Calculated properties

Compound, Space group, System, Method, Remark, Result, observed
Au4 Bi1 Ge1 La2, "P-3m1, no. 164", -, r²SCAN, -, Bi-6p N(E_F) per eV per Bi atom 0.46, -
Pd1 Zn6 Zr2, "P-3m1, no. 164", -, r²SCAN, -, bare Drude plasma energy 3.45 eV; minimum unscreened ħω_p over polarizations 3.18 eV; lowest volume plasmon energy E_p 13.60 eV; plasmonic quality factor −ε_1/ε_2 at 633 nm 0.29; percentage of solar radiation absorbed by an opaque slab 38 %; visible light transmittance of a 10 nm film 28 %, -
ScNi2Al, Fm-3m, -, r²SCAN, -, pressure coefficient of the highest-frequency mode 3.4 cm-1/GPa; Grüneisen constant of the highest-frequency vibration 1.55; min. Grüneisen γ (modes ≥ 50 cm-1) 1.55; K 144 GPa, -
C4 Pb1 Sb3 Ta2 Ti4, "P-3m1, no. 164", -, PBEsol, -, ΔH_f -0.66 eV atom⁻¹, -
Ag1 Cs1 S1, "P4/nmm, no. 129", -, rev-vdW-DF2, -, net spin moment 0.00 μ_B/atom, -
Zn0.75Sn0.25O, "P63mc, no. 186", substitutionally disordered alloy, r²SCAN, "The cell didn't keep the structure that is given, since its atoms moved up to 1.8 Å from their sites, so its values are those of a distorted form", mean Zn–O bond distance in the given structure 2.01 Å; mean Sn–O bond distance in the given structure 2.43 Å, -
Ga2 Se4 Te1, "I4/m, no. 87", +1% uniaxial strain along [001], LDA, -, direction-averaged hole mass m_h (harmonic mean) 1.033 m_0, -
Ga2CrTeO8, Cmmm, "+2.4% biaxial strain in the (001) plane, other dimensions held", r²SCAN, -, calculated band-gap energy 0.24 eV, -
Bi2 O6 Sr1, "P-31m, no. 162", on the r2SCAN structure, G0W0 from r2SCAN, -, calculated band-gap energy 3.10 eV, optical gap = 1.93 eV (diffuse reflectance)
Ge16 Li1 O48 Sb1 Zn14, "R3, no. 146", no spin, r2SCANh, -, V/N 9.9 Å3/atom, -
Au(111)/ruthenium diboride-type OsB2(210) stack, -, -, r2SCAN+rVV10, -, metal–substrate distance 1.61 Å, -
As1 In1 Se1 Sn1, "P3m1, no. 156", -, r2SCAN+rVV10 and r2SCAN, -, mean polar LO phonon energy 25 meV, -
O5 Se2 Ti2 Y2, "I4/mmm, no. 139", -, r2SCAN + spin-orbit coupling, "The undoped crystal's own electrons and holes change the coefficient by 10 μV/K or more up to 10¹⁹ per cm³ at 600 K and up to 10²⁰ at 900 K, and the second set's often at heavier doping and lower temperature too. Those values, of which some even have their sign reversed, hang on the gap, and on giving electrons and holes the same relaxation time. r2SCAN usually makes a gap too narrow. HSE06 gives these bands a gap of 1.13 eV", 300 K thermoelectric power (TEP) without doping 90 μV/K; 600 K thermoelectric power (TEP) without doping -35 μV/K; 900 K thermoelectric power (TEP) without doping -73 μV/K, -
CaMnF5, C2/c, -, r2SCAN+U and HSE06, -, maximum polar-mode LO frequency ω_LO 731 cm-1, -
Li2ZnGeO4, Pc, -, r²SCAN, -, "n for E ∥ (θ = 1° from z, φ = 0° from x) 1.739; index of refraction for a-polarized light 1.768; refractive index for polarisation parallel to the b-axis 1.769", -
Ag1 O5 Ti1 V1, "C2/c, no. 15", -, r²SCAN, -, calculated E_g^dir 1.70 eV, -
Mg2 Pd2 Rh1 Zn5, "P4/mbm, no. 127", -, r²SCAN, -, spectral position of the reflectivity minimum 670 nm; R_min at the reflectivity dip 52 %, -
Co1 Zr5, "P4/mmm, no. 123", +1.5% shear strain between [100] and [001], PET-OMat-S (machine-learned potential), -, softest optical mode frequency at q = 0 (negative if unstable) 50.38 cm-1, -
C1 N2 Ta1 Ti2, "Imm2, no. 44", -, AM05, -, electronic density of states near the Fermi level (within about 0.2 eV) 0.372 states/eV per atom, -
Zn3BeS4, I-42m, -, r²SCAN, -, Fröhlich coupling constant α for electrons 0.573; polaronic binding energy of a conduction electron 27 meV; effective mass of the electron polaron 0.27 m_0; Fröhlich coupling constant α for holes 1.03; polaronic binding energy of a hole 49 meV, -
Ca6 O8 Ti1, "Fm-3m, no. 225", -, r²SCAN, -, G-modulus 77.8 GPa; modulus of elasticity 190 GPa; Poisson's ratio ν 0.22; theoretical density 3.31 g/cm³; bulk modulus 115 GPa; universal elastic anisotropy index 0.01, -
CH3O7PrS, "P43, no. 78", -, r2SCAN+rVV10, -, EFG V_zz (C) 4.50 ×10²¹ V/m²; η of the EFG at C 0.56; EFG V_zz (S) 0.77 ×10²¹ V/m²; η of the EFG at S 0.73; absolute value of the nuclear quadrupole coupling constant of sulfur 1.29 MHz; highest ν_NQR(S) 0.699 MHz, -
In1 Li1 S2, "R-3m, no. 166", -, PBEsol, -, "softest optical mode frequency at q = 0 (negative if unstable) 147.3 cm-1; ⟨ε_∞⟩ 6.867; average lattice thermal conductivity at 300 K 2.016 W/m-K; κ_lat ⊥ c at 300 K 2.461 W/m-K; κ_L along the c axis at 300 K 1.125 W/m-K; mean phonon thermal conductivity κ_ph at 300 K, excluding phonon-isotope scattering 2.021 W/m-K", "In1 Li1 S2 (Pna21): thermal conductivity = 0.076 W/(cm K), or 7.6 W/(m K), thermal conductivity = 7.6 W/(m K) (along c, 300 K)"
La2 Ni3 P4 Ru1, "P-4m2, no. 115", -, r²SCAN, -, mean net atomic charge of La from Bader analysis 1.55 e; mean net atomic charge of Ni from Bader analysis -0.04 e; mean net atomic charge of Ru from Bader analysis -0.23 e; mean net atomic charge of P from Bader analysis -0.69 e, -